First-principles data

fcc Li by PET-OMAD-S (machine-learned potential) -> mean linear thermal expansion coefficient at 300 K 36.55 10⁻⁶/K, mean Grüneisen parameter at 300 K 0.793, heat capacity at constant pressure at 300 K 23.19 J/(mol K), entropy at 298.15 K 26.43 J/(mol K) [measured: Li (Im-3m): linear thermal expansion coefficient = 46.6 10⁻⁶/K (293 K), Grüneisen parameter = 0.9 (298 K), standard entropy = 29.08 J/(mol K) (298 K); Li (bcc, Im-3m): heat capacity = 23.6 J/(mol K)]
Al6B19O30N5 [R3m] by r²SCAN, harmonic -> ratio of the lowest phonon gap's upper edge to its lower (1 if there is no gap) by r2SCAN 1, zero-point energy by r2SCAN 128.8 meV per atom, vibrational entropy at 298 K by r2SCAN 414 J/(mol K)
B2 ScAg [Pm-3m] by PBEsol -> mean linear thermal expansion coefficient at 300 K 13.42 10⁻⁶/K, mean Grüneisen parameter at 300 K 1.752, heat capacity at constant pressure at 300 K 50.40 J/(mol K), entropy at 298.15 K 84.04 J/(mol K)
SmSF [P4/nmm] by self-consistent phonons (a learned potential corrected by PBEsol, on DFT's structure as the potential relaxed it when warm) -> temperature from which it is stable by SCPH in a potential corrected to PBEsol 0.0 K, static frequency of the softest mode that doubles the cell at 300 K by SCPH in a potential corrected to PBEsol 59 cm⁻¹, static frequency of the lowest optical mode at Γ at 300 K by SCPH in a potential corrected to PBEsol 87 cm⁻¹, lowest static frequency in the superlattice at 300 K by SCPH in a potential corrected to PBEsol 59 cm⁻¹, vibrational entropy at 300 K by SCPH in a potential corrected to PBEsol 83.1 J/(mol K), vibrational free energy at 300 K by SCPH in a potential corrected to PBEsol -1.3 meV per atom
BaGe2As2 [P42mc] by self-consistent phonons (a learned potential corrected by r²SCAN+rVV10, on DFT's structure as the potential relaxed it when warm) -> temperature from which it is stable by SCPH in a potential corrected to r2SCAN 0.0 K, static frequency of the softest mode that doubles the cell at 600 K by SCPH in a potential corrected to r2SCAN 31 cm⁻¹, static frequency of the lowest optical mode at Γ at 600 K by SCPH in a potential corrected to r2SCAN 48 cm⁻¹, static frequency of the lowest optical mode at Γ, if it's polar, at 600 K by SCPH in a potential corrected to r2SCAN 48 cm⁻¹, lowest static frequency in the superlattice at 600 K by SCPH in a potential corrected to r2SCAN 31 cm⁻¹, vibrational entropy at 600 K by SCPH in a potential corrected to r2SCAN 275.5 J/(mol K)
Mg3ZnTe4 [P-43m] by PBEsol -> mean linear thermal expansion coefficient at 300 K 4.880 10⁻⁶/K, mean Grüneisen parameter at 300 K 0.474, heat capacity at constant pressure at 300 K 189.20 J/(mol K), entropy at 298.15 K 315.60 J/(mol K)
WC-type ZrTe by PET-OMAD-S (machine-learned potential) -> lowest optical phonon at the zone centre (negative if imaginary) 209.2 cm⁻¹, mean linear thermal expansion coefficient at 300 K 9.062 10⁻⁶/K, mean Grüneisen parameter at 300 K 1.551, heat capacity at constant pressure at 300 K 48.12 J/(mol K), entropy at 298.15 K 69.26 J/(mol K)
Be3(BO3)F3 [Cmc2_1] by PBEsol, harmonic -> ratio of the lowest phonon gap's upper edge to its lower (1 if there is no gap) by PBEsol 1.03, zero-point energy by PBEsol 106.1 meV per atom, vibrational entropy at 298 K by PBEsol 128 J/(mol K), harmonic heat capacity at 298 K by PBEsol 144 J/(mol K)
TaMoC2 [P-3m1] by PBEsol -> entropy at 298.15 K 80.32 J/(mol K)
CsBaP [P4/nmm], temperature: 300 by PET-OMAD, anharmonic (SCPH), at 300 K (on a structure that the potential relaxed and DFT didn't) -> volume at 300 K by SCPH in a learned potential 42.14 Å³ per atom, vibrational entropy at 300 K by SCPH in a learned potential 152.7 J/(mol K)
NbP [I4_1md] by PET-OMAD-S (machine-learned potential) -> lowest optical phonon at the zone centre (negative if imaginary) 169.6 cm⁻¹, mean linear thermal expansion coefficient at 300 K 6.802 10⁻⁶/K, mean Grüneisen parameter at 300 K 1.545, heat capacity at constant pressure at 300 K 43.72 J/(mol K), entropy at 298.15 K 45.40 J/(mol K)
CuAl3 [Pm-3m] by PBEsol -> lowest optical phonon at the zone centre (negative if imaginary) 113.8 cm⁻¹, mean linear thermal expansion coefficient at 300 K 21.05 10⁻⁶/K, mean Grüneisen parameter at 300 K 2.428, heat capacity at constant pressure at 300 K 96.88 J/(mol K), entropy at 298.15 K 124.72 J/(mol K)
PmNbO4 [C2/c] by r²SCAN, quasi-harmonic to first order, at constant pressure, with the electrons' part, if any -> heat capacity at constant pressure at 300 K by r2SCAN 117.6 J/(mol K)
Nb2MoSi2 [P4/mbm] by PBEsol, quasi-harmonic to first order, at constant pressure -> heat capacity at constant pressure at 300 K by PBEsol 112.5 J/(mol K)
hexagonal La2O2S [P-3m1], under 8 GPa pressure by PBEsol -> lowest optical phonon at the zone centre (negative if imaginary) 115.8 cm⁻¹, mean linear thermal expansion coefficient at 300 K 6.057 10⁻⁶/K, mean Grüneisen parameter at 300 K 1.301, heat capacity at constant pressure at 300 K 108.45 J/(mol K), entropy at 298.15 K 121.95 J/(mol K) [measured: La2O2S (hexagonal, P-3m1) at ambient pressure: linear thermal expansion coefficient = 3 10⁻⁶/K (single crystal, in the basal plane)]
B20 CoSi by PBEsol -> lowest optical phonon at the zone centre (negative if imaginary) 202.9 cm⁻¹, mean linear thermal expansion coefficient at 300 K 8.249 10⁻⁶/K, mean Grüneisen parameter at 300 K 1.812, heat capacity at constant pressure at 300 K 42.66 J/(mol K), entropy at 298.15 K 40.16 J/(mol K) [measured: linear thermal expansion coefficient = 11.1 10⁻⁶/K (293 to 1073 K), heat capacity = 10.6 cal/(mol K) (293 K), standard entropy = 10.3 cal/(mol K) (single crystal, 298 K)]
rock-salt SrSe [Fm-3m] by PET-OMAD-S (machine-learned potential) -> mean linear thermal expansion coefficient at 300 K 18.00 10⁻⁶/K, mean Grüneisen parameter at 300 K 1.668, heat capacity at constant pressure at 300 K 49.86 J/(mol K), entropy at 298.15 K 82.18 J/(mol K)
Tl5Tm2Bi3Te10 [Cmcm], element: Tl by a learned potential, harmonic, on a structure that the potential relaxed and DFT didn't -> ratio of the lowest phonon gap's upper edge to its lower (1 if there is no gap) by a learned potential 1, zero-point energy by a learned potential 13.5 meV per atom, vibrational entropy at 298 K by a learned potential 1090 J/(mol K), mean frequency of Tl's vibrations by a learned potential 39 cm⁻¹, root-mean-square displacement of Tl along one axis at 298 K by a learned potential 0.174 Å
BeHfSi [P6_3/mmc] by PET-OMAD-S (machine-learned potential) -> lowest optical phonon at the zone centre (negative if imaginary) 134.2 cm⁻¹, mean linear thermal expansion coefficient at 300 K 5.730 10⁻⁶/K, thermal expansion coefficient across the c axis at 300 K 8.917 10⁻⁶/K, thermal expansion coefficient along the c axis at 300 K -0.644 10⁻⁶/K, mean Grüneisen parameter at 300 K 1.082, heat capacity at constant pressure at 300 K 58.44 J/(mol K)
AlB2-type LuB2 by PBEsol -> mean linear thermal expansion coefficient at 300 K 5.981 10⁻⁶/K, mean Grüneisen parameter at 300 K 1.253, heat capacity at constant pressure at 300 K 53.31 J/(mol K), entropy at 298.15 K 49.89 J/(mol K)
NbRhGe [Pnma], element: Ge by PBEsol, harmonic, at constant volume -> harmonic heat capacity at 298 K by PBEsol 69.3 J/(mol K)
antifluorite Li2Te [Fm-3m] by PET-OMAD-S (machine-learned potential) -> mean linear thermal expansion coefficient at 300 K 19.55 10⁻⁶/K, mean Grüneisen parameter at 300 K 0.902, heat capacity at constant pressure at 300 K 68.79 J/(mol K), entropy at 298.15 K 93.45 J/(mol K)
SrGaSnH [P3m1] by PBEsol -> entropy at 298.15 K 126.88 J/(mol K)
NaAu2 [Fd-3m], element: Au by PBEsol, harmonic -> ratio of the lowest phonon gap's upper edge to its lower (1 if there is no gap) by PBEsol 1.16, zero-point energy by PBEsol 20.4 meV per atom, vibrational entropy at 298 K by PBEsol 131.4 J/(mol K), mean frequency of Au's vibrations by PBEsol 93 cm⁻¹, mean force constant of Au by PBEsol 125 N/m, root-mean-square displacement of Au along one axis at 0 K by PBEsol 0.0343 Å
gamma-TiCu by PET-MAD, by thermodynamic integration -> melting point by a universal potential 1286 K, heat of fusion by a universal potential 33.2 kJ/mol, change of volume on melting by a universal potential 2.8 % [measured: melting point = 982 °C]
NbW [Pm-3m] by PBE -> mean linear thermal expansion coefficient at 300 K 5.766 10⁻⁶/K, mean Grüneisen parameter at 300 K 1.733, heat capacity at constant pressure at 300 K 48.34 J/(mol K), entropy at 298.15 K 64.72 J/(mol K)
cubic Mg2Ge by PBEsol -> lowest optical phonon at the zone centre (negative if imaginary) 215.7 cm⁻¹, mean linear thermal expansion coefficient at 300 K 15.49 10⁻⁶/K, mean Grüneisen parameter at 300 K 1.369, heat capacity at constant pressure at 300 K 70.71 J/(mol K), entropy at 298.15 K 89.10 J/(mol K) [measured: linear thermal expansion coefficient = 15 10⁻⁶/K (300 K), Grüneisen parameter = 1.38 (high-temperature value, thermal expansion), heat capacity = 16.62 cal/(mol K) (298 K), standard entropy = 86.7 J/(mol K) (298 K)]
w-BN [P63mc] by PET-OMAD-S (machine-learned potential) -> lowest optical phonon at the zone centre (negative if imaginary) 446.0 cm⁻¹, mean linear thermal expansion coefficient at 300 K 1.838 10⁻⁶/K, thermal expansion coefficient across the c axis at 300 K 1.581 10⁻⁶/K, thermal expansion coefficient along the c axis at 300 K 2.353 10⁻⁶/K, mean Grüneisen parameter at 300 K 0.836, heat capacity at constant pressure at 300 K 17.088 J/(mol K) [measured: linear thermal expansion coefficient = 2.7 10⁻⁶/K (wurtzite (w-BN)), linear thermal expansion coefficient = 2.3 10⁻⁶/K (wurtzite, in the basal plane, 300 K), linear thermal expansion coefficient = 2.7 10⁻⁶/K (wurtzite, along c, 300 K), heat capacity = 16.45 J/(mol K) (w-BN, wurtzite, 298.15 K, adiabatic calorimetry)]
W [Im-3m] by PBE -> mean linear thermal expansion coefficient at 300 K 4.664 10⁻⁶/K, mean Grüneisen parameter at 300 K 1.729, heat capacity at constant pressure at 300 K 24.27 J/(mol K), entropy at 298.15 K 33.68 J/(mol K) [measured: linear thermal expansion coefficient = 4.3 10⁻⁶/K (cubic, 298 K), Grüneisen parameter = 1.65 (298 K, ultrasonic bulk modulus with handbook expansion and heat capacity), heat capacity = 24.6 J/(mol K) (at STP), standard entropy = 32.6 J/(mol K) (298.15 K, evaluated compilation)]
InAlN2 [R-3m] by PET-OMAD-S (machine-learned potential) -> entropy at 298.15 K 69.80 J/(mol K)
hexagonal-diamond Ge [P6_3/mmc], under 1.5 GPa pressure by PBEsol -> entropy at 298.15 K 32.12 J/(mol K) [measured: Ge (cubic, Fd-3m) at ambient pressure: standard entropy = 31.1 J/(mol K) (298 K)]
CaCu2S2 [P-3m1] by a learned potential, quasi-harmonic to first order, at constant pressure, on a structure that the potential relaxed and DFT didn't -> heat capacity at constant pressure at 300 K by a learned potential 120.0 J/(mol K)